First-principles data

| crystal | symmetry | system | method | remark | result | lab value |
|---|---|---|---|---|---|---|
| bismuth scandium molybdenum oxide Bi$_{3}$ScMo$_{2}$O$_{12}$ | C2/c, monoclinic | - | Boltzmann equation in the hybrid HSE06 | - | relative coherence contribution to the lattice thermal conductivity at room temperature (BTE, HSE06) 33.61 %; ratio of maximum to minimum directional lattice thermal conductivity at room temperature from the Boltzmann transport equation with HSE06 1.97; lattice thermal conductivity along the least conductive direction at room temperature (BTE, HSE06) 0.93 W m-1 K-1; HSE06 mean relative line width of the phonon modes at room temperature from the Peierls-Boltzmann equation 3.47 %; mean phonon thermal conductivity at room temperature from Boltzmann transport with the HSE06 hybrid functional 1.33 W m-1 K-1; average lattice thermal conductivity at room temperature for a grain size of 20 nm (HSE06) 0.991 W m-1 K-1 | - |
| Y3Au2Ga | P4/mmm | - | HSE12s | without LO-TO splitting | ω$_{max}$(Γ) 173 cm⁻¹ | - |
| Cs$_{2}$Y$_{2}$SeS$_{3}$ | P3m1, trigonal | - | r²SCAN+rVV10 | - | in-plane electron effective mass m*$_{ab}$ 0.49 m₀; effective electron mass in the c direction 0.57 m₀ | - |
| BaMn$_{2}$(PO$_{4}$)$_{2}$ | R$\bar{3}$, rhombohedral | - | r²SCAN+U shifted to the HSE06 gap | - | ordinary refractive index at 589 nm 1.75; refractive index n in the crystallographic c direction at λ = 589 nm 1.74 | - |
| MnGe2F6 | C2/c | - | r²SCAN+U | - | Weiss temperature θ$_{W}$ 5.6 K | - |
| Nb$_{2}$Te$_{2}$S | P2$_{1}$/m, monoclinic | - | r2SCAN | - | C$_{abs}$/V of a small sphere in water (400–700 nm) 9.3 μm²/μm³; C$_{abs}$/V of a small sphere in water (700–1350 nm) 5.6 μm²/μm³ | - |
| Cs$_{3}$VO$_{2}$S$_{2}$ | Imm2, orthorhombic | - | PBEsol | - | a-axis length 6.533 angstrom; length of lattice vector b 10.48 angstrom; length of lattice vector c 7.431 angstrom; mass density 3.563 g/cc; average nearest-neighbor distance ⟨d$_{NN}$⟩ 2.340 angstrom | - |
| zirconium disulfide (ZrS$_{2}$) | Fd$\bar{3}$m, cubic | - | r2SCAN | - | bulk modulus 44 GPa | ZrS2 (P-3m1): bulk modulus = 32.7 GPa (powder, synchrotron XRD without pressure medium) |
| a-Zr$_{0.6}$La$_{0.4}$O$_{1.8}$ on top of GaN | - | - | r²SCAN with hybrid band edges | a learned potential made the glass | valence band offset (VBO, barrier for holes from GaN into Zr$_{0.6}$La$_{0.4}$O$_{1.8}$) 0.865 eV | - |
| pyrochlore Y2Ge2O7 | Fd-3m | Fe on Y's site | HSE06 | further charges may be stable | (2+/0) transition level above the valence band 0.20 eV; (2+/0) transition level below the conduction band 4.98 eV; (0/-) acceptor level above the valence band 2.84 eV; (0/-) acceptor level below the conduction band 2.35 eV | - |
| Ba6SbB3S12 | P21/c | - | HSEsol | - | calculated electronic band gap 3.2 eV | - |
| Pt-Ni compound PtNi | R$\bar{3}$m, rhombohedral | under biaxial strain of +0.5% in the (11$\bar{2}$0) plane | SevenNet-l3i5 (machine-learned potential) | - | lowest zone-center optical phonon frequency (negative if imaginary) 131.3 cm⁻¹ | - |